First-principles data

With PBEsol, we obtain for La2Ni2O7 in Fd-3m an atomic volume of 11.9 Å³ per atom.

With r2SCAN+U, we obtain for MgO₁₂P₄V in C2/c a ΔE_hull of 8 meV/atom and a volumetric mass density of 2.99 g cm⁻³.

Calculations on 43.8Al2O3-26.6ZrO2-12.5La2O3-17.2TiO2 glass (mol%) with r2SCAN+rVV10 (remark: a learned potential made the glass) yield an average Z*(Al) of 2.87 e, an average Z*(La) of 4.13 e, an average Z*(O) of -2.17 e, an average Z*(Ti) of 4.35 e and an average Z*(Zr) of 4.78 e.

Calculations on HfTa3Nb4 in I4/mmm with r²SCAN yield a DOS within ~0.4 eV of EF of 1.415 states/eV per atom and a relative energy vs. P4/mmm ordering of 2.749 meV/atom.

With r2SCAN+rVV10, we obtain for Ba2Zn2Sb2O in P63/mmc a second-order elastic constant C11 of 101 GPa, a second-order elastic constant C12 of 39.0 GPa, a second-order elastic constant C13 of 28.7 GPa, a second-order elastic constant C33 of 82.2 GPa and a second-order elastic constant C44 of 41.1 GPa.

With r2SCAN+rVV10 with HSE06 band edges, we obtain for a Ga vacancy defect in Ga₂InSb₃ in Cc (4a site (0.5, 0.25, 1.0), most favorable growth conditions for the defect) (remark: further charges may be stable) a defect formation energy at the valence band maximum (q = 0) of 2.31 eV and a defect formation energy at the valence band maximum (q = -3) of 2.83 eV.

Calculations on MgGaAlTe2Se2 in P1 with HSE06 yield a calculated minimum direct band gap of 2.74 eV, a calculated electronic band gap Eg with SOC included of 2.53 eV and a calculated minimum direct band gap with spin-orbit coupling of 2.57 eV.

Calculations on Na₂PuSe₃ in C2/m with r2SCAN+rVV10 yield a magnitude of the Pu spin magnetic moment with spin-orbit coupling of 3.98 μ_B.

With r²SCAN, we obtain for Br₂F₄K₂Tc in C2/m a magnetic moment of 0.00 μ_B/atom.

Calculations on CaFeNiO₆Sm in Pc with r2SCAN+U yield a modulus of elasticity in shear of 82 GPa and an elastic modulus of 211 GPa.

With r2SCAN+rVV10, we obtain for α-Bi₂O₅Se in Aem2 an atomic volume of 15.7 Å³ per atom. In the lab, Bi2O5Se (Aem2) shows a volume of 15.91 Å³/atom (293 K, diffraction).

With r²SCAN, we obtain for Heusler InPd₂Ti a lattice constant a of 6.414 Å. Measurements on it find a = 6.365 Å.